Simulation summary

According to r2SCAN, the yttrium iridium boride YIr3B [Pc] has a density ρ of 14.90 g/cm3, a decomposition energy (negative if stable) of 12 meV atom⁻¹, a cohesive energy per atom of 7.06 eV/atom and a D(E_F) of 0.52 per eV per atom.

At the r2SCAN level, the strontium aluminum niobium oxide Sr4AlNbO8 [P2_1/c] shows a max. polar LO freq. of 815 cm^-1.

At the r2SCAN + SOC level, electrons in Be2GeSiP4 [I-4] (remark: The undoped crystal's own electrons and holes change the coefficient by 10 μV/K or more up to 10¹⁸ per cm³ at 900 K, and the second set's often at heavier doping and lower temperature too. Those values hang on the gap, and on giving electrons and holes the same relaxation time. r2SCAN usually makes a gap too narrow. HSE06 gives these bands a gap of 1.55 eV) shows a thermopower at 600 K for a doping level of 1e+18 cm⁻³ of -457 μV K⁻¹, a thermopower at 600 K for a doping level of 1e+19 cm⁻³ of -265 μV K⁻¹ and a thermopower at 600 K for a doping level of 1e+20 cm⁻³ of -114 μV K⁻¹.

According to r2SCAN+rVV10, RbRu(NH3)6(ClO4)2Cl2 [R-3] has a magnetic moment per atom of 0.03 Bohr magnetons per atom.

According to r2SCAN + SOC, the cesium palladium chloride CsPdCl3 [Ibam] (remark: The undoped crystal's own electrons and holes change the coefficient by 10 μV/K or more up to 10¹⁸ per cm³ at 900 K, and the second set's often at heavier doping and lower temperature too. Those values hang on the gap, and on giving electrons and holes the same relaxation time. r2SCAN usually makes a gap too narrow. HSE06 gives these bands a gap of 3.05 eV; The holes are so heavy that they may hop rather than move in bands, which the calculation assumes) has an intrinsic electrical conductivity divided by the relaxation time at 900 K of 0.00021 ×10¹⁸ per Ω m s.

At the r2SCAN level, YCuMg14O16 [P4/mmm] shows a V_zz at the Y nucleus of -5.60 ×10²¹ V/m², a η_Q(Y) of 0.00, a V_zz at the Cu nucleus of -3.75 ×10²¹ V/m², a η_Q(Cu) of 0.00, an abs(C_Q) for Cu of 19.9 MHz and a highest-frequency Cu NQR line of 9.97 MHz.

According to r2SCAN+rVV10, a-S0.74In0.17Sb0.09 has a density ρ of 3.494 g/cm3, an avg. bond length of 2.448 Å and a per-atom formation energy of -0.249 eV/atom.

At the r2SCAN level, Y6SnAs3S2 [C2/m] shows an interband ε_2 at 0.5 eV of 13, an interband ε_2 at 0.75 eV of 7.6, an interband ε_2 at 1 eV of 7.3, an interband ε_2 at 1.25 eV of 7.8, an interband ε_2 at 1.5 eV of 8.2 and an interband ε_2 at 2 eV of 6.5.

At the r2SCAN level, MoSBr [F-43m] shows a max. polar LO freq. of 467 cm^-1.

According to r2SCAN+rVV10, rhombohedral CaSnF6(01-12) grown on monoclinic As2Te3(100) has an ideal work of separation of 0.200 J/m², a shortest interfacial contact distance of 2.94 Å and a dipole-induced potential shift at the interface of 0.0429 eV.

According to r2SCAN, ScPd4Ga [C2/m] has a mean interband ε″ (800–2500 nm) of 33.

At the HSE06 level, interfacial Si occupying the Ga site at the Au(001)/β-Ga2O3(100) contact (2.83×10¹⁴ cm⁻²) (remark: the Fermi level reaches a band edge; a lone dopant may differ; an idealized interface; the same calculation in r2SCAN failed its lab check on Si and Ge) shows an n-type Schottky barrier Φ_Bn of -0.01 eV and a p-type Schottky barrier height of 4.19 eV.

At the r2SCAN+rVV10 level, a bilayer with ScOBr on top of HfSe2 shows an interlayer binding energy per unit area of 10.7 meV/Å², an interlayer distance of 3.47 Å and an interface dipole (ID) of -0.0624 eV.

At the r2SCAN+rVV10, with independent particles level, the thorium cobalt antimonide Th4Co3Sb8 [P-42m] (gap: HSE06, wavelength: 193, period: 100, width: 30, height: 150) shows a film n at 193 nm of 1.60 and an extinction coefficient k of the film at 193 nm of 2.20.

At the r2SCAN level, the Y-Pd-Pb compound Y2Pd2Pb [P4/mbm] shows a number of 6p electrons per lead atom in filled states of 2.9 and a band center ε_6p − E_F of occupied Pb states of -2.54 eV.

According to HSE06, H at an interstitial site in cubic CdTe has a net magnetic moment of the defect with charge +1 of 0 Bohr magnetons and a net magnetic moment of the defect with charge -1 of 0 Bohr magnetons.

According to vdW-DF3-opt2, the zinc chromium oxide ZnCr2O4 [Fd-3m] has a spin moment of chromium of 2.32 Bohr magnetons.

According to r2SCAN+rVV10, the (131) face of (CO2)(TeF6)2 [C2/m] has an E_surf of 0.12 J/m².

According to r2SCAN+U, CrP4O12 [P-1] (remark: without LO-TO splitting) has a highest-frequency Γ mode without LO–TO splitting of 1288 cm^-1.

At the r2SCAN level, OsIrB2 [P-6m2] shows a modulus of rigidity (G) of 124.4 GPa and a Young modulus of 334 GPa.

According to r2SCAN, the Ti-Ga-Sn compound Ti12Ga3Sn [Pmmm] has a cell volume per atom of 16.7 Å^3/atom.

At the r2SCAN+U+rVV10 shifted to the HSE06 gap level, Cs3RbMn2Cl8 [P-3m1] shows a threshold energy for direct absorption of 1 per micrometer of 5.51 eV, a theoretical optical absorption onset relative to E_g of 0.20 eV, a threshold energy for direct absorption of 10 per micrometer of 6.80 eV, an α_direct at λ = 589 nm of 0.00 per μm and a η_max of an ideal 0.5 μm thick solar cell (direct transitions only) of 0.0 %.

At the r2SCAN level, GeV2S4 [C2/m] (remark: With all its spins parallel, the crystal lies 2.0 meV per spin above this order in r2SCAN, which is far more than in the model. So its spins don't follow the model, and none of these values can be relied on) shows an average on-site plus induced spin moment μ_s per V of 1.84 Bohr magnetons.

At the HSE06 level, RbCuHfS3 [Cmcm] shows a magnetic moment per atom of 0.00 Bohr magnetons per atom.

At the r2SCAN+rVV10 level, orthorhombic MoP2(010) grown on ferroelectric orthorhombic ZrO2(100) (remark: this method failed a lab check: work of separation) shows an ideal work of separation of 0.69 J/m².

At the r2SCAN+rVV10 level, a bilayer with ZrS2 on top of W0.5Mo0.5Se2 shows an interlayer binding energy per unit area of 15.68 meV/Å², an interlayer distance of 3.408 Å and an interface dipole (ID) of 0.114 eV.

In experiments on CeB4 (P4/mbm), the volume is 10.64 Å³/atom (diffraction). At the PBEsol level, CeB4 [P4/mbm] shows a cell volume per atom of 10.3 Å^3/atom.

At the r2SCAN+U level, Sr2GdMoO6 [P21/c] shows a hole effective mass m_h* at 6° from [100] of 4.5 m₀, an effective mass of holes in the b direction of 4.7 m₀ and a hole effective mass at 6° from the normal to the ab plane of 36 m₀.

According to optPBE-vdW, Hf2CoNiSi2Ge2 [P1] (ordered P1 structure with 38% unlike-atom pairs) (remark: doubtful: it includes the strain energy of another functional's geometry) has an enthalpy of formation of -0.41 eV/atom.

According to r2SCAN, the potassium magnesium mercury fluoride K2MgHgF6 [Fm-3m] has a cell volume per atom of 15.2 Å^3/atom.

At the optB86b-vdW level, the (010) surface of MgCdSeTe [Cc] (17.6 Å film) (remark: doubtful: it includes the strain energy of another functional's geometry) shows an E_surf of 0.44 J/m².

According to r2SCAN, the La-Ni-Pd-Ga compound La2NiPd3Ga2 [P3m1] has an optical dielectric constant (real part, 633 nm) of -0.94 and an ε″(633 nm) of 12.